According to r²SCAN+rVV10, LiAgB₂O₄ (P2₁) has a volume of 10.1 Å³ per atom.

At the HSE06@PBE level, the (112̄0) surface of MgCd₂Te₃ (P3m1) (4.7 Å film) shows a surface ionization energy of 6.04 eV.

At the GW (G₀W₀@PBE) level, 1T-tin disulfide shows a computed band gap of 1.98 eV. In the lab, SnS2 (P-3m1) shows a band gap of 2.1 eV (berndtite).

According to r2SCAN, AgCd(NO₂)₃ (R3) has a volume of 13.4 Å³ per atom.

According to r²SCAN+rVV10, KTaS₅ (C222₁) has a density of 3.65 g/cm³, an energy above competing phases of 100 meV/atom and a cohesive energy of 4.38 eV/atom.

According to PBE+D3, the (110) surface of AlSb (aluminum antimonide) (8.7 Å film) has a surface electron affinity of 3.98 eV. Experimentally, it has a surface electron affinity of 3.65 eV (single crystal, (110) face, photoelectric threshold minus gap).

According to PET-OMat-S (machine-learned potential), CaGaSiH (P3m1) has a volume of 17.2 Å³ per atom. Experimentally, it has a volume of 17.26 Å³/atom (diffraction).

According to HSE06, Cs3Au3Sb2 (R-3m) has a computed band gap of 1.70 eV.

According to r²SCAN with spin-orbit coupling, self-consistent, Pb₂MnTeO₆ (Fm3̄m) has a self-consistent anisotropy constant K in r2SCAN of -0.11 MJ/m³ and a self-consistent anisotropy energy per magnetic atom in r2SCAN of -0.087 meV.

According to PBEsol, rhombohedral sodium azide (at 3 GPa) has a lowest optical phonon at the zone centre (negative if imaginary) of 138.1 cm⁻¹.

At the SevenNet-l3i5 (machine-learned potential) level, GaBP₂ (P3m1) shows a bulk modulus of 95 GPa.

According to r²SCAN+rVV10, ThScTl₅In (Immm) has a density of 11.38 g/cm³, an energy above competing phases of 59 meV/atom, a cohesive energy of 3.34 eV/atom and a states at Fermi level of 0.46 per eV per atom.